Calculated properties

- Ni<sub>4</sub>IrPt<sub>4</sub> (I4/mmm): DFT (r2SCAN) electron occupation of the 3d subshell per nickel atom 8.7, occupied Ni 3d band center relative to the Fermi level -2.21 eV, electron occupation of the 5d subshell per iridium atom 7.9, occupied Ir 5d band center relative to the Fermi level -3.60 eV, electron occupation of the 5d subshell per platinum atom 9.0, occupied Pt 5d band center relative to the Fermi level -3.73 eV
- Y3NiAg2 (P4/mmm): DFT (r2SCAN) min. optical phonon freq. at Γ (imag. as negative) 54.94 cm-1
- FrKPo<sub>4</sub> (P4/mmm): r2SCAN+rVV10 width of the hyperbolic frequency range 3.68 eV, average interband dielectric loss factor ε″ over the 800–2500 nm band 0.44
- B-type scandia (C2/m), Na substituting for Sc (site 3 of 3), site fraction 1/12: DFT-PBEsol total spin magnetic moment of the cell 1.967 μ_B, maximum atom-resolved spin moment 0.433 μ_B
- NaAlSe2 (I4/mcm): GW (G₀W₀@HSE06) theoretical bandgap 4.0 eV
- Ca2SnCl6 (P-31m): r2SCAN+rVV10 crystallographic density D<sub>x</sub> 2.70 g/cc, energy relative to the most stable decomposition products 41 meV atom⁻¹, cohesive energy (E<sub>coh</sub>) 3.99 eV/atom
- HfZrAg (P4/mmm): PET-MAD-S 1.6 (machine-learned potential) θ<sub>D</sub>^el 255.9 K
- P-3m1 Nd<sub>2</sub>O<sub>2</sub>Se(01-11) with an I4<sub>1</sub>/amd YSi<sub>2</sub>(001) overlayer: r2SCAN+rVV10 (remark: this method failed a lab check: work of separation) interface separation energy 0.96 J/m2
- barium magnesium fluoride (Cmc2<sub>1</sub>), Li substituting for Mg, in the growth environment that most promotes this defect: r2SCAN with HSE06 band edges E<sub>form</sub> at the VBM (q = +1) 1.61 eV, E<sub>form</sub> at the VBM (q = 0) 1.85 eV, E<sub>form</sub> at the VBM (q = -1) 3.35 eV
- trigonal cesium antimony chloride (P321): LAK heat of formation -1.7 eV/atom
- NiRhTeO<sub>6</sub> (P4<sub>2</sub>nm): hybrid DFT (HSE06) theoretical bandgap 1.5 eV
- Ti<sub>3</sub>Ta<sub>2</sub>Ge<sub>3</sub> (P6<sub>3</sub>/mcm), neutral Ta vacancy defect, relative to the pure elements, supercell of 32 atoms: TM (remark: doubtful: it includes the strain energy of another functional's geometry) E<sub>form</sub> 1.8 eV
- Ba2SrLu4O9 (R3): MACE-MPA-0 (machine-learned potential) bulk modulus K 113 GPa
- FeCmTeO6 (P-31c): r2SCAN+U hull distance 0.0 meV atom⁻¹, crystallographic density D<sub>x</sub> 7.43 g/cc, total magnetic moment 2 μB per formula unit, spin-orbit-corrected formation energy per atom -2.096 eV/atom
- SrIr<sub>2</sub>Zn (R-3m): DFT (r2SCAN) ω<sub>p</sub> 2.82 eV, Fermi velocity v<sub>F</sub> (rms) 3.19 ×10⁵ m/s, electrical resistivity times electron MFP 22.5 ×10⁻¹⁶ Ω m², minimum plasma frequency 1.08 eV, largest principal plasma frequency 3.37 eV, best-axis ρλ 15.5 ×10⁻¹⁶ Ω m²
- MgPt<sub>2</sub>O<sub>6</sub> (P-31m): DFT (r2SCAN) (remark: metallic, and in good metals electrons carry most of the heat) ratio of bulk modulus to shear modulus 2.11, longitudinal elastic wave velocity (v<sub>l</sub>) 5.19 km/s, shear wave velocity 2.80 km/s, average speed of sound 3.12 km/s, characteristic Debye temperature Θ 418 K, minimum lattice thermal conductivity 1.2 W m-1 K-1
- largely disordered Hf<sub>3</sub>Pd–amorphous Al<sub>2</sub>O<sub>3</sub> interface, with 7 interfacial O atoms per nm²: DFT (r2SCAN) (remark: a learned potential made the glass) work function of the metal surface exposed by separating the interface 4.063 eV
- Ca<sub>2</sub>MgSe<sub>3</sub> (Immm): r2SCAN+SOC Δ<sub>SO</sub> 0.40 eV, energy separation of the spin-split valence bands 0.00 meV, α (VB spin splitting) 0.00 eV Å, conduction-band spin splitting Δ<sub>c</sub> 0.00 meV, spin-splitting strength α in the conduction band 0.00 eV Å
- niobium ditelluride (Fmm2): r2SCAN+rVV10 (remark: elastically unstable) crystallographic density D<sub>x</sub> 6.86 g/cc [observed: NbTe2 (monoclinic, distorted octahedral, C2/m): density = 7.37 g/cm³]
- R-3m CaGa<sub>2</sub>As<sub>2</sub>(11-20) deposited on P-4m2 AlGaAs<sub>2</sub>(100) [zincblende (110)]: r2SCAN+rVV10 with HSE06 band edges VBO (film relative to the substrate) 1.36 eV, CBO (film relative to the substrate) 0.01 eV
- melt-quenched amorphous Ge<sub>44</sub>Sb<sub>17</sub>Se<sub>39</sub> (at.%): r2SCAN+rVV10 (remark: a learned potential made the glass) mass density ρ<sub>m</sub> 5.07 g/cc
- Sc<sub>4</sub>SiPSe<sub>2</sub> (P2/m): DFT (r2SCAN) average interband dielectric loss factor ε″ over the 800–2500 nm band 5.4
- FeSi-type PtAl: DFT (r2SCAN) unit cell dimension a 4.878 Å, crystallographic density D<sub>x</sub> 12.70 g/cc, average nearest-neighbor distance 2.603 Å [observed: a = 4.863 Å (FeSi type, powder XRD with LaB6 standard), density = 12.8 g/cm³ (X-ray)]
- HfMnIrSn (F-43m): MACE-MPA-0 (machine-learned potential) V/N 17 A^3/atom
- hcp europium (P6<sub>3</sub>/mmc): DFT (r2SCAN) electron occupation of the 5d subshell per europium atom 1.4, occupied Eu 5d band center relative to the Fermi level -0.83 eV, electron occupation of the 4f subshell per europium atom 6.9, occupied Eu 4f band center relative to the Fermi level -0.46 eV
- Rb2LiAmBr6 (Fm-3m): r2SCAN+rVV10 heat of formation -1.9 eV/atom
- CaCr<sub>2</sub>F<sub>12</sub> (P-1): r2SCAN+U+rVV10 E<sub>exf</sub> 14.7 meV/Å^2, exfoliation energy 23 meV atom⁻¹, ionization potential of the 2D sheet 9.40 eV, χ (monolayer) 8.43 eV
- dibarium trisilicate (P2<sub>1</sub>), H interstitial, in the growth environment that most promotes this defect: r2SCAN with HSE06 band edges E<sub>form</sub> at the VBM (q = +1) -2.20 eV, E<sub>form</sub> at the VBM (q = -1) 6.17 eV
- CaAuScSe<sub>3</sub> (P2<sub>1</sub>/m): HSE06+SOC undoped conductivity-to-relaxation-time ratio in the third most conductive principal direction at room temperature 0.0083 ×10¹⁸ per Ω m s, undoped conductivity-to-relaxation-time ratio in the third most conductive principal direction at 600 K 0.095 ×10¹⁸ per Ω m s, undoped conductivity-to-relaxation-time ratio in the third most conductive principal direction at 900 K 0.24 ×10¹⁸ per Ω m s
- CaCu<sub>4</sub>Al (Cmmm): DFT (r2SCAN) bulk modulus K 98 GPa
- CaIn<sub>2</sub>Te<sub>4</sub> (Cccm): PET-OMAD-S (machine-learned potential) min. optical phonon freq. at Γ (imag. as negative) 27.04 cm-1, lattice thermal conductivity at room temperature, averaged over x, y and z 0.754 W m-1 K-1, average lattice thermal conductivity of the isotopically pure crystal at room temperature 0.757 W m-1 K-1
- ErCoSn (Pnma): DFT (r2SCAN) V/N 20 A^3/atom [observed: volume = 19.81 Å³/atom (diffraction)]